Computed values

r²SCAN+D3(BJ) run on Ti3AlO (Cmcm), (1 1 0) facet, 11.6 Å thick film finished: average DOS within approximately ±0.2 eV of the Fermi level = 0.764 states/eV per atom
r²SCAN+D3(BJ) run on Mg2Zn3O5 (R3m) finished: electron effective mass = 0.28 m_0
r²SCAN+rVV10 run on Mn3TeS8 (R-3m) (remark: metallic, and in good metals electrons carry most of the heat) finished: B/G = 1.77, longitudinal sound velocity = 4.21 km s⁻¹, speed of sound (transverse waves) = 2.39 km s⁻¹, average acoustic velocity = 2.66 km s⁻¹, Debye temperature T_D = 292 K, minimum lattice contribution to the thermal conductivity = 0.68 W/mK
r2SCAN run on CoInGa2 (Cmcm) finished: Fermi-level DOS projected onto Co 3d orbitals (per eV per Co atom) = 0.68, Fermi-level DOS projected onto In 5s orbitals (per eV per In atom) = 0.056, Fermi-level DOS projected onto In 5p orbitals (per eV per In atom) = 0.13, Fermi-level DOS projected onto Ga 4s orbitals (per eV per Ga atom) = 0.030, Fermi-level DOS projected onto Ga 4p orbitals (per eV per Ga atom) = 0.24
AM05 run on TiGa2 (Cmmm) (remark: doubtful: the cells may differ in a second way, such as a distortion that only some of them made, so their differences needn't come from the stated change) finished: average DOS within approximately ±0.4 eV of the Fermi level = 0.684 states/eV per atom
r²SCAN+rVV10 run on Ca3AgSn3Bi2 (P-62m) finished: spectral width of the indefinite-permittivity range = 0.00 eV, avg. Im ε_inter for λ from 800 to 2500 nm = 26
HSE06 run on Ca4HfN4 (P-1) finished: high-frequency dielectric constant = 5.04, optical index n = 2.24, birefringence Δn = 0.040, sub-gap reflectivity R = 0.147, electronic polarisability = 20.7 Å³ per formula unit
r²SCAN+rVV10 run on CsNd2Ag3Te5 (Cmcm) finished: atomic volume = 31.9 Å³ per atom [experiment: volume 31.85 Å³/atom (293 K, diffraction)]
r2SCAN run on Ca3CuAg (P21/m) finished: perceptual lightness L* = 88, redness (a*) = -1, yellowness (b*) = 10, chroma in the CIE L*a*b* colour space = 10
HSE06 run on Y4TeS3 (P63/mmc) finished: theoretical bandgap = 0.00 eV
r2SCAN run on La2Zn6Ge3 (P-62m) finished: one-dimensional rms displacement of La atoms at 298 K = 0.076 Å, one-dimensional rms displacement of Zn atoms at 298 K = 0.110 Å, one-dimensional rms displacement of Ge atoms at 298 K = 0.080 Å
r2SCAN run on SrMgRu2O8 (P-3m1) finished: electron effective mass = 5.00 m_0
r²SCAN-L run on MgTlO6Br (P-31c) finished: atomic volume = 11.7 Å³ per atom
r2SCAN run on VPt12Al3 (P4/mmm) finished: single-crystal elastic constant C11 = 356 GPa, single-crystal elastic constant C12 = 196 GPa, single-crystal elastic constant C13 = 198 GPa, single-crystal elastic constant C33 = 354 GPa, single-crystal elastic constant C44 = 116 GPa, single-crystal elastic constant C66 = 118 GPa
r2SCAN run on CoSnAs (P21/c) finished: average Bader volume per Co atom = 12.9 Å³, average Bader volume per Sn atom = 20.9 Å³, average Bader volume per As atom = 19.8 Å³
r²SCAN+rVV10 run on Pd2Se3 (Cmcm) finished: compression modulus = 34 GPa